[PBEsol+DMFT] TiIrCuAl₆ (P4mm): electronic specific heat coefficient Cel/T = 8.658 mJ/(mol K²)
[r²SCAN] CdZn₄Se₄S (Imm2): heat capacity at constant volume (50 K) = 83 J/(mol K), heat capacity at constant volume (100 K) = 163 J/(mol K), heat capacity at constant volume (200 K) = 220 J/(mol K), heat capacity at constant volume (298 K) = 235 J/(mol K), heat capacity at constant volume (600 K) = 246 J/(mol K), heat capacity at constant volume (1000 K) = 248 J/(mol K)
[r2SCAN, harmonic, at constant volume] LiTaO₂ (P6₃/mmc), element: Li: harmonic heat capacity CV at 298 K (r2SCAN) = 75.2 J/(mol K)
[r²SCAN] Sr₂MgZn₂ (C2/c): convex hull distance ΔE_hull = 9 meV per atom, cohesive energy (E_coh) = 1.83 eV per atom, DOS at the Fermi level = 0.80 per eV per atom, band-structure Sommerfeld coefficient γ_band = 9.45 mJ/(mol K²), D_calc = 3.78 g/cm³
[r²SCAN] Nb4AlC3 (P63/mmc): vib. entropy (50 K) = 4.8 J/(mol K), vib. entropy (100 K) = 30.4 J/(mol K), vib. entropy (200 K) = 94.4 J/(mol K), vib. entropy (298 K) = 149.6 J/(mol K), vib. entropy (600 K) = 269.6 J/(mol K), vib. entropy (1000 K) = 366.4 J/(mol K)
[r²SCAN] LaAuGa₃ (Cmcm): convex hull distance ΔE_hull = 0.0 meV per atom, cohesive energy (E_coh) = 3.90 eV per atom, DOS at the Fermi level = 0.36 per eV per atom, band-structure Sommerfeld coefficient γ_band = 4.25 mJ/(mol K²), D_calc = 8.83 g/cm³, E_form (SOC) = -0.740 eV per atom
[r²SCAN] VNiPd₄ (C2/m): convex hull distance ΔE_hull = 63 meV per atom, cohesive energy (E_coh) = 4.43 eV per atom, DOS at the Fermi level = 0.87 per eV per atom, band-structure Sommerfeld coefficient γ_band = 12.30 mJ/(mol K²), D_calc = 10.54 g/cm³
[r²SCAN] YCuW₂O₈ (P2/c): vib. entropy (50 K) = 26 J/(mol K), vib. entropy (100 K) = 78 J/(mol K), vib. entropy (200 K) = 178 J/(mol K), vib. entropy (298 K) = 260 J/(mol K), vib. entropy (600 K) = 438 J/(mol K), vib. entropy (1000 K) = 582 J/(mol K)
[r²SCAN] Y₆NiRu (Pmc2₁): convex hull distance ΔE_hull = 14 meV per atom, cohesive energy (E_coh) = 4.69 eV per atom, DOS at the Fermi level = 1.12 per eV per atom, band-structure Sommerfeld coefficient γ_band = 21.12 mJ/(mol K²), D_calc = 5.37 g/cm³
[PBEsol+DMFT] L10 VPt: electronic specific heat coefficient Cel/T = 4.654 mJ/(mol K²)
[r²SCAN] CrMn₂Ru₃ (C2/c): convex hull distance ΔE_hull = 126 meV per atom, cohesive energy (E_coh) = 4.78 eV per atom, DOS at the Fermi level = 1.01 per eV per atom, band-structure Sommerfeld coefficient γ_band = 14.34 mJ/(mol K²), D_calc = 9.55 g/cm³
[PBEsol+DMFT] Mo₂PtCu (Pmm2): electronic specific heat coefficient Cel/T = 6.428 mJ/(mol K²)
[r²SCAN] BaNi₃Ge₂ (C2/m): convex hull distance ΔE_hull = 61 meV per atom, cohesive energy (E_coh) = 4.33 eV per atom, DOS at the Fermi level = 0.61 per eV per atom, band-structure Sommerfeld coefficient γ_band = 8.64 mJ/(mol K²), D_calc = 6.98 g/cm³
[r2SCAN+rVV10] non-crystalline GeTeS (atomic ratio Ge:Te:S = 36:39:25) (remark: a learned potential made the glass): vibrational entropy (300 K) = 4.85 k_B per atom, zero point energy EZP = 28.6 meV per atom
[r²SCAN] Zr2IrGa3 (Cm): convex hull distance ΔE_hull = 59 meV per atom, cohesive energy (E_coh) = 5.23 eV per atom, DOS at the Fermi level = 0.54 per eV per atom, band-structure Sommerfeld coefficient γ_band = 7.62 mJ/(mol K²), D_calc = 9.30 g/cm³, E_form (SOC) = -0.732 eV per atom
[r²SCAN] Y₃ZnSn₃ (C2/m): convex hull distance ΔE_hull = 44 meV per atom, cohesive energy (E_coh) = 4.11 eV per atom, DOS at the Fermi level = 0.47 per eV per atom, band-structure Sommerfeld coefficient γ_band = 7.77 mJ/(mol K²), D_calc = 6.42 g/cm³, E_form (SOC) = -0.739 eV per atom
[PBEsol+DMFT] MoOBr2I2 (C2/m), -0.75% biaxial strain in the (001) plane: electronic specific heat coefficient Cel/T = 5.532 mJ/(mol K²)
[PBEsol+DMFT] Hf₅Os₄Co (P4/mmm), +1.5% biaxial strain in the (001) plane: electronic specific heat coefficient Cel/T = 11.17 mJ/(mol K²)
[r²SCAN] YCo₄B (P6/mmm): convex hull distance ΔE_hull = 57 meV per atom, cohesive energy (E_coh) = 5.08 eV per atom, DOS at the Fermi level = 0.57 per eV per atom, band-structure Sommerfeld coefficient γ_band = 8.10 mJ/(mol K²), D_calc = 7.54 g/cm³
[r²SCAN] hexagonal Eu(OH)₃ (remark: Force constants that were fitted to randomly displaced supercells do give a clearly imaginary mode, which these waves may have missed): vib. entropy (50 K) = 9.1 J/(mol K), vib. entropy (100 K) = 29.4 J/(mol K), vib. entropy (200 K) = 75.6 J/(mol K), vib. entropy (298 K) = 116.2 J/(mol K), vib. entropy (600 K) = 205.1 J/(mol K), vib. entropy (1000 K) = 278.6 J/(mol K); vs experimental value: standard entropy = 119.88 J/(mol K) (hexagonal, 298 K)
[r²SCAN] co-substituted Ag₉In₄ (Au on 7/36 Ag sites, Sb on 3/16 In sites) (remark: it fails the test of stability): relative volume change upon formation from the pure elements = -5.84 %, formation enthalpy ΔHf = -0.0600 eV/atom, reaction energy for formation from competing phases = 0.061 eV/atom
[r2SCAN, quasi-harmonic to first order, at constant pressure, with the electrons' part, if any] rock-salt BaO: heat capacity at constant pressure at room temperature (r2SCAN) = 48.2 J/(mol K); vs experimental value: heat capacity = 47.23 J/(mol K) (rock-salt, 298 K)
[r²SCAN] Nb4FeSi (I422): convex hull distance ΔE_hull = 18 meV per atom, cohesive energy (E_coh) = 6.16 eV per atom, DOS at the Fermi level = 0.77 per eV per atom, band-structure Sommerfeld coefficient γ_band = 10.92 mJ/(mol K²), D_calc = 7.80 g/cm³
[r2SCAN+rVV10, harmonic] SrIn2Se2 (R-3m): r2SCAN ratio of the top to the bottom of the first phonon gap (1 if gapless) = 1, r2SCAN ZPE = 17.7 meV per atom, r2SCAN vibrational entropy at 298 K = 233.0 J/(mol K)
[r²SCAN] ullmannite-type PdSbTe: vib. entropy (50 K) = 16.5 J/(mol K), vib. entropy (100 K) = 48.6 J/(mol K), vib. entropy (200 K) = 93.6 J/(mol K), vib. entropy (298 K) = 122.1 J/(mol K), vib. entropy (600 K) = 173.7 J/(mol K), vib. entropy (1000 K) = 211.5 J/(mol K)
[r²SCAN] Pd₂OF₃ (Pm): convex hull distance ΔE_hull = 72 meV per atom, cohesive energy (E_coh) = 3.39 eV per atom, DOS at the Fermi level = 0.10 per eV per atom, band-structure Sommerfeld coefficient γ_band = 1.44 mJ/(mol K²), D_calc = 6.14 g/cm³
[r²SCAN] ScCuAs₂ (P4/nmm): convex hull distance ΔE_hull = 14 meV per atom, cohesive energy (E_coh) = 4.20 eV per atom, DOS at the Fermi level = 0.20 per eV per atom, band-structure Sommerfeld coefficient γ_band = 1.92 mJ/(mol K²), D_calc = 6.35 g/cm³
[PBEsol] SrCaAuP (F-43m): lowest ω_opt(Γ) (< 0 if imaginary) = 79.34 cm-1, average linear CTE at room temperature = 17.18 ppm/K, thermodynamic Grüneisen parameter γth at room temperature = 1.693, isobaric heat capacity at room temperature = 98.96 J/(mol K), S(298.15 K) = 168.84 J/(mol K), birefringence n∥ − n⊥ relative to the optic axis = 0.000
[r2SCAN+rVV10] MnPSe3 (C2/m): vib. entropy (50 K) = 23.0 J/(mol K), vib. entropy (100 K) = 65.0 J/(mol K), vib. entropy (200 K) = 129.0 J/(mol K), vib. entropy (298 K) = 173.0 J/(mol K), vib. entropy (600 K) = 255.5 J/(mol K), vib. entropy (1000 K) = 318.5 J/(mol K)
[r²SCAN] Co₂Rh₉Zn (P4/mmm): convex hull distance ΔE_hull = 46 meV per atom, cohesive energy (E_coh) = 5.03 eV per atom, DOS at the Fermi level = 0.86 per eV per atom, band-structure Sommerfeld coefficient γ_band = 24.5 mJ/(mol K²), D_calc = 11.48 g/cm³
[PET-OMAD-S (machine-learned potential)] BaAgSb (P-6m2): lowest ω_opt(Γ) (< 0 if imaginary) = 57.49 cm-1, average linear CTE at room temperature = 19.61 ppm/K, in-plane (⊥ c) coefficient of linear thermal expansion at room temperature = 12.72 ppm/K, c-axis coefficient of thermal expansion (CTE) at room temperature = 33.37 ppm/K, thermodynamic Grüneisen parameter γth at room temperature = 1.754, isobaric heat capacity at room temperature = 75.81 J/(mol K)
[PBEsol+DMFT] MnGa₄ (Im-3m), -1% biaxial strain in the (111) plane: electronic specific heat coefficient Cel/T = 18.015 mJ/(mol K²); vs experimental value: MnGa4 (Im-3m): Sommerfeld coefficient = 9.15 mJ/(mol K²) (at low temperatures, by relaxation calorimetry, on several crystals glued together)